## Au2ZnGeS4 (space group I-42m)
hybrid DFT (HSE06) results
calculated smallest direct gap: 0.749 eV
hole mass (harmonic mean over directions): 0.265 m_e

## cesium potassium telluride CsK3Te2 (space group Pmc21)
r²SCAN+rVV10 results
volume: 43 Å³ per atom

## zinc oxide ZnO, Na substitutional on Zn complexed with Li at an interstitial site
DFT (r2SCAN) results
remark: a level of Na_Zn may be missing
binding energy (positive if they attract) (Na_Zn(-1) + Li_i(+1) → Na_Zn–Li_i(0)): 0.63 eV

## PaO(AsO4) (space group C2/c)
DFT (r2SCAN) results
nearest neighbours (As–O): 1.68 Å
nearest neighbours (Pa–O): 2.09 Å

## Ni-Pt compound Ni5Pt7 (space group Pmmm)
DFT (r2SCAN) results
volume: 14 Å³ per atom

## potassium cadmium plutonium telluride KCdPuTe3 (space group Cmcm)
r²SCAN+rVV10 results
effective density of valence states at 300 K: 6.8e+18 per cm³
distance to the next valence band of its spin: 0.20 eV
distance to the valence top of the other spin: 0.65 eV

## Na2PdP2O7 (space group C2/c), at 600 K
DFT (r2SCAN) results
median free path (heat carriers): 7.1 nm
median speed (heat carriers): 2.3 km/s
median lifetime (heat carriers): 2.5 ps

## iridium nickel silicide Ir5NiSi6 (space group C2/m)
MACE-MPA-0 (machine-learned potential) results
energy of formation: -0.4 eV per atom

## Li-Pt compound LiPt7 (space group Fm-3m)
DFT (r2SCAN) results
permittivity at 633 nm (ε1): -24
permittivity at 633 nm (ε2): 20

## strontium palladium indium oxide Sr2PdInO6 (space group P21/c)
DFT (r2SCAN) results
mean Bader basin volume (Sr): 15.9 Å³
mean Bader basin volume (Pd): 10.4 Å³
mean Bader basin volume (In): 11.0 Å³
mean Bader basin volume (O): 13.0 Å³

## K(HF)2(AsF6) (space group C2/m)
DFT (r2SCAN) results
distance to the next valence band: 0.02 eV

## Ca3GeO (space group Pnma)
HSE06 with spin–orbit coupling results
undoped conductivity over relaxation time (a, 300 K): 4.2e-06 ×10¹⁸ per Ω m s
undoped conductivity over relaxation time (a, 600 K): 0.0075 ×10¹⁸ per Ω m s
undoped conductivity over relaxation time (a, 900 K): 0.12 ×10¹⁸ per Ω m s
undoped conductivity over relaxation time (b, 900 K): 0.12 ×10¹⁸ per Ω m s

## BiInTa2O8 (space group P-1), at 300 K
DFT (r2SCAN) results
cubic forces at classical thermal displacements percent of harmonic: 14
four phonon percent of heat carrying phonons scattering: 13
tunnelling percent of conductivity: 27

## potassium barium bromide K4BaBr6 (space group Cmcm)
r²SCAN+rVV10 results
energy above hull: 30 meV/atom
cohesive energy: 3.45 eV/atom
density: 3.28 g/cm³

## Ca-Rh-In compound CaRhIn6 (space group P4/mmm)
DFT (r2SCAN) results
nearest neighbours (In–In): 2.74 Å
nearest neighbours (Rh–In): 2.74 Å
nearest neighbours (Ca–In): 3.50 Å

## titanium rhodium silicide TiRhSi (space group Pnma), (112) slab
DFT (r2SCAN) results
surface energy: 2.1 J/m²

## sodium copper cadmium sulfide NaCuCdS2 (space group P3m1)
DFT (r2SCAN) results
mean Bader charge (Na): 0.86 e
mean Bader charge (Cu): 0.39 e
mean Bader charge (Cd): 0.90 e
mean Bader charge (S): -1.08 e

## Hf3Ge2/CdZnTe2(001)
DFT (r2SCAN) results
interface energy: 0.14 J/m²

## TaW (space group Pm-3m), (100) surface, ending in W over Ta
DFT (r2SCAN) results
work function: 4.0 eV

## Ba2PtSe (space group R-3m)
r²SCAN+rVV10 results
remark: without LO-TO splitting
top optical phonon: 126 cm⁻¹

## Pd3CuAl2 (space group P4/mmm)
DFT (r2SCAN) results
unscreened plasma energy of free electrons: 6.90 eV
least unscreened plasma energy over polarisations: 6.67 eV
lowest plasmon: 16.39 eV
plasmonic quality −ε1/ε2 at 633 nm: 0.98
sunlight absorbed by an opaque piece: 31 %
daylight through a 10 nm film: 41 %

## zinc tin antimonide ZnSn2Sb2 (space group I41/amd), (215) slab
r²SCAN+rVV10 results
work function: 4.6 eV

## manganese nickel copper nitride MnNi2CuN (space group P4/mmm)
DFT (r2SCAN) results
states at the Fermi level: 0.37 per eV per atom

## cesium vanadium chloride Cs3V2Cl9 (space group P63/mmc)
r²SCAN+U+rVV10 results
distance to the next valence band of its spin: 0.03 eV

## fibrous red P, substitutional S dopant, site 2i at 0.29 0.37 0.33, in the growth that favours it most
r²SCAN+rVV10 with HSE06 band edges results
formation energy with Fermi level in mid gap: 0.81 eV

## TaPdTe5 (space group Cmcm)
hybrid DFT (HSE06) results
calculated band gap: 0.0 eV
lab value: band gap 0 eV (layered orthorhombic, metallic, no gap)

## Li(100) deposited on Ba2ZrS4(001)
r²SCAN+rVV10 results
remark: this method failed a lab check: work of separation
work of separation: 0.842 J/m²

## AgPdGaO4 (space group Imma), (001) surface, ending in half a plane of Ag over 2 O
DFT (r2SCAN) results
work function: 5.2 eV

## neodymium manganese germanide NdMn2Ge2 (space group I4/mmm)
DFT (r2SCAN) results
energy of formation: -0.6 eV per atom

## titanium tin fluoride TiSnF6 (space group Fm-3m)
DFT (r2SCAN) results
energy of formation: -3.2 eV per atom

## strontium chromium titanium oxide Sr3CrTi2O9 (space group P-3m1)
DFT (r2SCAN) results
energy of formation: -3.2 eV per atom

## barium zirconium titanium oxide Ba2ZrTiO6 (space group Fm-3m), (110) slab, terminated by 2 O, with Ba2ZrTiO2 beneath, from the bulk band edges
DFT (r2SCAN) results
surface electron affinity: 3.6 eV